Calculated properties

[r2SCAN+rVV10] LaSn2Se4 (Cmcm): La 5d electron count per atom (filled states) = 1.8, La 4f electron count per atom (filled states) = 0.2, band center ε_4f − E_F of occupied La states = -1.91 eV, Sn 5s electron count per atom (filled states) = 1.7, band center ε_5s − E_F of occupied Sn states = -6.06 eV, Sn 5p electron count per atom (filled states) = 1.8
[r2SCAN+rVV10] InSn2Sb (I-42d): 450 nm reflectance = 46 %, 550 nm reflectance = 46 %, 633 nm reflectance = 44 %, 650 nm reflectance = 43 %
[r2SCAN+rVV10] 4Hb-TaS2 (P63/mmc): formation energy per atom = -1.21 eV atom⁻¹ [expt.: TaS2 (hexagonal): formation enthalpy = -354 kJ/mol (298 K)]
[HSE] Ag2SiSe3 (Cmc2_1): cell volume per atom = 25.1 Å³ per atom
[optB88-vdW] ordered FeCoPd2As1.5P0.5 (Fmm2), +3.6% shear deformation between [010] and [001]: DOS within ~0.4 eV of E_F = 0.829 states/eV per atom
[r²SCAN] Na4MnPu3S8 (R-3m): D(E_F) = 0.50 per eV per atom
[r²SCAN] MgRh3Zn4 (P4/mmm): Rh 4d electron count per atom (filled states) = 8.8, band center ε_4d − E_F of occupied Rh states = -2.31 eV, Zn 3d electron count per atom (filled states) = 10, band center ε_3d − E_F of occupied Zn states = -7.28 eV
[r²SCAN] RbF·H2O (Pnma): averaged Rb self-IFC = 39 N/m, averaged O self-IFC = 506 N/m, averaged H self-IFC = 249 N/m, averaged F self-IFC = 57 N/m
[r2SCAN+rVV10] Na2MnZr2Te6 (C2/m): Te 5p-band center vs. VBM (occupied states) = -2.47 eV
[HSE06 + spin-orbit coupling] HgGeSe (C2/m), n-type conduction: Seebeck coefficient S at T = 300 K and doping concentration 1e+18 cm⁻³ = -17 μV K⁻¹, Seebeck coefficient S at T = 300 K and doping concentration 1e+19 cm⁻³ = -18 μV K⁻¹, Seebeck coefficient S at T = 300 K and doping concentration 1e+20 cm⁻³ = -19 μV K⁻¹, Seebeck coefficient S at T = 300 K and doping concentration 1e+21 cm⁻³ = -18 μV K⁻¹
[HSE06 + spin-orbit coupling] cuprous phosphate (P-43m): intrinsic charge-carrier density (n_i, 600 K) = 1.8e+15 cm⁻³, intrinsic charge-carrier density (n_i, 900 K) = 1.4e+17 cm⁻³
[r2SCAN+rVV10] 1L-Bi2Te3/Pt(111): unrelaxed interfacial cleavage energy = 1.62 J/m², vertical distance between the monolayer and the surface = 2.26 Å, contact work function = 5.72 eV, shift of the vacuum level caused by the 2D overlayer = -1.05 eV
[r²SCAN] Ni3CuZn4(201) (P4/mmm), NSP calculation: specific surface energy = 1.51 J/m²
[r2SCAN with HSE06 band edges] Dy2OS2 (Pnma), N on S's site, site 4c at 0.4 0.25 0.01, in the growth that favours it most (remark: further charges may be stable): E_form (E_F at midgap) = 1.94 eV
[r2SCAN+U+rVV10] Rb3VCl7 (P4/mbm): minimum vanadium–chlorine bond distance d_min = 2.30 Å, minimum rubidium–chlorine bond distance d_min = 3.29 Å
[r2SCAN+rVV10 with HSE06 band edges] Fd-3m Gd2Sn2O7(110) on R-3m SrZrN2(10-14) (remark: 4f levels left out): ΔE_v (Gd2Sn2O7 relative to SrZrN2) = -3.39 eV, ΔE_c (Gd2Sn2O7 relative to SrZrN2) = 0.02 eV
[r²SCAN] (Ta0.25V0.75)2GaC (P6_3/mmc), chemically disordered alloy: average Ta–C nearest-neighbor distance = 2.13 Å, average V–C nearest-neighbor distance = 2.03 Å
[r²SCAN] Zr5GeSb3 (P6_3/mcm): minimum zirconium–germanium bond distance d_min = 2.72 Å, closest Zr–Zr contact distance = 2.93 Å, minimum zirconium–antimony bond distance d_min = 2.96 Å
[r²SCAN] AlB2-type ZrB2 (P6/mmm), (0001) surface, ending in 2 B over Zr: work function φ = 6.12 eV [expt.: work function = 4.58 eV (single crystal, (0001) face)]
[HSE] Ag4SCl2 (Fd-3m): calculated smallest direct band-gap energy E_g,dir = 1.83 eV, calculated E_g (with SOC) = 1.77 eV
[r²SCAN] LN (Pnma): absolute value of the nuclear quadrupole coupling constant of niobium = 10.5 MHz, highest-frequency Nb NQR line = 1.71 MHz [expt.: LiNbO3 (R3c): quadrupole coupling = 22.02 MHz (for Nb, for ⁹³Nb)]
[HSE] Rb2TiCl4Br2(100) (I4/mmm), thickness t = 14.3 Å: specific surface energy = 0.08 J/m²
[r²SCAN] magnesium boronitride (P4/mmm), neutral Mg vacancy defect, Wyckoff site 2h, x = 0.5, y = 0.5, z = 0.26, magnesium-rich growth: energy of formation = 2.41 eV
[GGA-PBEsol] ordered Ta0.5Nb0.5As0.5P0.5 (Pc), biaxial ε_∥ = +1.5%, (010) plane: wavenumber of the lowest-lying optical phonon at the Brillouin zone centre (negative if imaginary) = 114.5 1/cm